Computed values

Task: estimate the r2SCAN result for Ag1 Al1 Cu1 Ti1 in P4mm, tetragonal.
Answer: cell volume per atom 15.0 Å3/atom

Task: estimate the r²SCAN+rVV10 result for Cu2 Li1 Ta1 Te4 in P-42m, tetragonal.
Answer: cell volume per atom 26.9 Å3/atom

Task: estimate the PBE result for rock-salt PrN.
Answer: cell volume per atom 17.8 Å3/atom
Experimentally, it has a volume of 17.07 Å³/atom (diffraction).

Task: estimate the r²SCAN+rVV10 result for Ga2 Hf1 S4 in P-3m1, trigonal.
Answer: cell volume per atom 21.9 Å3/atom

Q: What does PET-OMat-S (machine-learned potential) give for Al4 P3 Sb1 in P-43m, cubic?
A: The cell volume per atom is 23.0 Å3/atom.

Q: What does r2SCAN give for Ba2 Mg1 Mo1 N4 in P2$_1$, monoclinic?
A: The cell volume per atom is 18.2 Å3/atom.

Task: estimate the PBE result for rock-salt ZrN.
Answer: cell volume per atom 12.2 Å3/atom
In experiments on it, the volume is 11.99 Å³/atom (diffraction).

Q: What does HSE06 give for Al1 C2 Na1 Si1 in P3m1, trigonal?
A: The cell volume per atom is 12.2 Å3/atom.

Q: What does HSE06 give for Li2 O12 P4 Sr1 in C2, monoclinic?
A: The cell volume per atom is 13.6 Å3/atom.

Task: estimate the r²SCAN+rVV10 result for As1 I1 La4 O4 in P4/mmm, tetragonal.
Answer: cell volume per atom 21.9 Å3/atom

Task: estimate the r2SCAN result for Lu1 S3 Sc1 in Pmmn, orthorhombic.
Answer: cell volume per atom 22.9 Å3/atom

Q: What does r2SCAN give for Cl2 Na1 S1 Sb1 in Cmcm, orthorhombic?
A: The cell volume per atom is 31.5 Å3/atom.

Q: What does r2SCAN give for AlB2-type VB$_2$?
A: The cell volume per atom is 7.8 Å3/atom.
When VB2 (P6/mmm) is measured, the volume is 7.93 Å³/atom (295 K, diffraction).

Task: estimate the PBE result for C2 Hf5 N3 in R-3m, rhombohedral.
Answer: cell volume per atom 12.0 Å3/atom

Task: estimate the PBE result for Cl6 Lu1 Rb3 in R-3, rhombohedral.
Answer: cell volume per atom 38.1 Å3/atom

Q: What does r2SCAN give for C2 Fe1 N2 in P4$_2$/mnm, tetragonal?
A: The cell volume per atom is 11.7 Å3/atom.

Q: What does r²SCAN+rVV10 give for Cl7 Te1 W1 in C2/m, monoclinic?
A: The cell volume per atom is 26.1 Å3/atom.

Q: What does r²SCAN+U give for Ba2 Fe1 O6 Re1 in I4/mmm, tetragonal?
A: The cell volume per atom is 13.4 Å3/atom.

Q: What does PBE give for Cr1 Cs2 Pd2 S4 in Cmcm, orthorhombic?
A: The cell volume per atom is 28.2 Å3/atom.

Q: What does r²SCAN+rVV10 give for Ba5 Sb4 in Cmce, orthorhombic?
A: The cell volume per atom is 40.7 Å3/atom.

Q: What does r2SCAN give for C4 Mg1 O4 in C2/m, monoclinic?
A: The cell volume per atom is 10.9 Å3/atom.

Task: estimate the r2SCAN result for Ga1 Yb1 in Pm-3m, cubic.
Answer: cell volume per atom 22.6 Å3/atom
Experimentally, Ga1 Yb1 (P4/mmm) has a volume of 22.97 Å³/atom (diffraction).

Q: What does RPBE give for As2 Cd1 in I4$_1$22, tetragonal?
A: The cell volume per atom is 27.5 Å3/atom.

Task: estimate the r²SCAN+rVV10 result for Ni(IO3)2 in P21.
Answer: cell volume per atom 13.9 Å3/atom

Task: estimate the r2SCAN result for Cu1 Pb1 Yb1 in P6$_3$/mmc, hexagonal.
Answer: cell volume per atom 22.5 Å3/atom

Task: estimate the PBE result for Na2TiWO6 in R3.
Answer: cell volume per atom 11.6 Å3/atom

Task: estimate the LDA result for rock-salt PbSe in Fm-3m, cubic (uniaxially strained by +1.5% along [001]).
Answer: cell volume per atom 27.8 Å3/atom
Measurements on unstrained PbSe (Fm-3m) find a volume of 28.45 Å³/atom (120 K, diffraction).

Q: What does r2SCAN give for S5 Si2 Zn1 in C222, orthorhombic?
A: The cell volume per atom is 21.1 Å3/atom.

Task: estimate the rev-vdW-DF2 result for Br6 Tl2 Zr1 in P4/mnc, tetragonal.
Answer: cell volume per atom 32.0 Å3/atom

Task: estimate the r²SCAN+rVV10 result for F2 N1 Sc2 in P-3m1, trigonal.
Answer: cell volume per atom 12.0 Å3/atom

Q: What does r2SCAN give for Ge1 Lu1 Pd1 in P-62m, hexagonal?
A: The cell volume per atom is 18.3 Å3/atom.

Task: estimate the r2SCAN result for Ba3Al4Ge2 in P-62m.
Answer: cell volume per atom 29.6 Å3/atom